Crystal; Symmetry; Case; Functional; Remark; Result; experiment
rutile zinc(II) fluoride; -; Mg_Zn center, in the growth that favours it most; r2SCAN with HSE06 band edges; Its formation energy is below zero at every Fermi level, so either the crystal takes up this defect in bulk, or a competing phase that would limit it isn't listed; defect formation energy at mid-gap -0.11 eV; -
SrGe₂P₂; No. 105; -; r²SCAN; -; "4s orbital population per Ge atom (occupied states) 1.3; occupied Ge 4s band center relative to the valence band maximum -9.51 eV; 4p orbital population per Ge atom (occupied states) 2.6; 3p orbital population per P atom (occupied states) 4.1; occupied P 3p band center relative to the valence band maximum -2.74 eV"; -
Y₂CuAgSn; No. 38; at 4 GPa; r²SCAN; -; "longest Ag–neighbour distance in the first coordination sphere 2.998 Å; volume strain ε_V -4.754 %"; -
La₂YAg₃O₆; No. 12; -; SevenNet-l3i5 (machine-learned potential); without LO-TO splitting; highest Γ-point phonon frequency 577 cm^-1; -
C₁₀H₆O₂N₂F₆; No. 2; -; r²SCAN; -; r2SCAN gap without SOC 3.26 eV; -
Li₂SrSiSe₄; No. 121; -; the RPA on formation and cohesion (on r2SCAN's orbitals); -; "RPA atomization energy per atom 3.69 eV per atom; ΔE_f^RPA -1.40 eV per atom"; -
Rb₂UO₂Cl₄; No. 12; -; r2SCAN + SOC; -; SOC-corrected r2SCAN band gap 2.23 eV; -
Li₂B₂ZrO₆; No. 166; -; r²SCAN; -; calculated band gap 3.64 eV; -
Ba3TiS5; I4/mcm; P on S's site, site 16l at 0.15 0.65 0.35, in the growth that favours it most; r2SCAN+rVV10 with HSE06 band edges; -; defect formation energy at mid-gap 1.36 eV; -
Zr6Os7Al16; Fm-3m; -; r²SCAN; -; "⟨q_Bader⟩(Zr) 1.38 e; ⟨q_Bader⟩(Os) -5.08 e; ⟨q_Bader⟩(Al) 1.70 e"; -
Sc₂ZrPd₅; No. 55; -; r²SCAN; -; "Drude plasma frequency 3.57 eV; square root of the mean-square Fermi velocity 3.97 ×10⁵ m/s; ρ·λ 17.0 ×10⁻¹⁶ Ω m²; minimum plasma frequency 3.33 eV; ω_p,max 3.98 eV; resistivity–mean free path product along the best axis 13.8 ×10⁻¹⁶ Ω m²"; -
YSn₂; No. 65; -; r²SCAN; -; ΔE_f -0.49 eV per atom; YSn2 (Cmcm): formation enthalpy -194.5 kJ/mol (direct isoperibol calorimetry)
MgAuSb; F-43m; +2% biaxial strain in the (001) plane; HSEsol; -; "density of states N(E) averaged over approximately E_F ± 0.2 eV 0.093 states/eV per atom; E_strained − E_unstrained 4.993 meV/atom; average in-plane stress (σ_xx + σ_yy)/2 (tensile > 0) 1.768 GPa"; -
Na₂AuAs; No. 63; -; derived from AMSET without the carriers' screening of phonons (r2SCAN's bands fitted to HSE06's, with spin-orbit coupling), and from the phonons' Boltzmann equation (r2SCAN); -; figure of merit zT at 600 K and optimal hole doping, with κ_l scaled from its 300 K value 1.07; -
RbAgB2Br8; R-3; -; HSE06; -; "calculated smallest direct band-gap energy E_g,dir 4.92 eV; bandgap calculated with spin–orbit coupling (SOC) 4.69 eV"; -
LaHTeS; Pm; -; MACE-MPA-0 (machine-learned potential); -; mean atomic volume 27.0 Å³ per atom; -
BaZrAs2; R-3m; -; r2SCAN+rVV10; -; occupied As 4p band centre relative to E_F -2.19 eV; -
NiPdSi; No. 189; -; r²SCAN; -; "crystal density 8.60 g/cm3; energy above the convex hull of competing phases 41 meV/atom; cohesive energy per atom 5.08 eV per atom; N(E_F) 0.23 per eV per atom"; -
Bi₂O₂.₆₂₅S₀.₃₇₅; No. 14; configurationally random alloy; r²SCAN; The cell didn't keep the structure that is given, since its atoms moved up to 1.0 Å from their sites, so its values are those of a distorted form; mean atomic volume 18.3 Å³ per atom; -
Y₆FeTe₂; No. 189; -; r2SCAN+rVV10; -; DOS(E_F) (with SOC) 0.84 per eV per atom; -
amorphous B₀.₂₅C₀.₄₈H₀.₂₇ (ρ = 2.213 g/cm³); -; -; r2SCAN+rVV10; "a learned potential made the glass; the glass is under strong stress; this method failed its lab check; its conductivities tend to be low"; "κ at 300 K in the Allen-Feldman model 1.42 W/m-K; thermal diffusivity a (T = 300 K) 0.654 mm²/s"; -
MgRuSi; Pnma; -; r²SCAN; -; "Fermi-level DOS projected onto Ru 4d orbitals (per eV per Ru atom) 0.58; Fermi-level DOS projected onto Si 3p orbitals (per eV per Si atom) 0.27"; -
Li₄SrP₂; No. 166; Hᵢ center, in the growth that favours it most; r2SCAN with HSE06 band edges; -; defect formation energy at mid-gap 1.26 eV; -
LiMgPd₄Sn₂; No. 166; -; r²SCAN; -; "imaginary part of the dielectric constant due to interband transitions at 0.5 eV 24; imaginary part of the dielectric constant due to interband transitions at 0.75 eV 6.3; imaginary part of the dielectric constant due to interband transitions at 1 eV 2.7; imaginary part of the dielectric constant due to interband transitions at 1.25 eV 1.4; imaginary part of the dielectric constant due to interband transitions at 1.5 eV 0.99; imaginary part of the dielectric constant due to interband transitions at 2 eV 2.4"; -
Bi₂Sb₄SeTe₈; No. 12; 2D sheet, 1 layer; r2SCAN+D4; -; surface electron affinity (EA) 4.29 eV; -
MgTaZnSn; No. 2; -; r²SCAN; -; θ_D^el 310.8 K; -
InScZnO₄; No. 160; -1% biaxial strain in the (0001) plane; optB86b-vdW; -; orientationally averaged effective hole mass (harmonic average) 1.760 m_e; -
Ir(001)–Si₂N₂O(010) (sinoite structure) interface; -; -; r2SCAN+rVV10; -; vertical distance across the interface 1.60 Å; -
Mg2PtIrO8; Cmmm; -; r²SCAN; -; net magnetization 0.00 μB per atom; -
LuPtGe; Pnma; -; r²SCAN; metallic, and in good metals electrons carry most of the heat; "bulk/shear modulus ratio 2.37; longitudinal wave velocity 4.08 km/s; transverse elastic wave velocity v_t 2.12 km/s; average elastic wave velocity v_m 2.37 km/s; Debye temperature 267 K; κ_min 0.66 W/m-K"; -
Ba₂Mn₂As₂O; No. 12; -; r²SCAN; -; K_0 54 GPa; -
ordered CdTe₀.₂S₀.₈; No. 119; S_Te center, in the growth that favours it most; r2SCAN+rVV10 with HSE06 band edges; Its formation energy is below zero at every Fermi level, so either the crystal takes up this defect in bulk, or a competing phase that would limit it isn't listed; "defect formation energy at the valence band maximum (q = +1) 0.31 eV; defect formation energy at the valence band maximum (q = 0) -0.18 eV"; -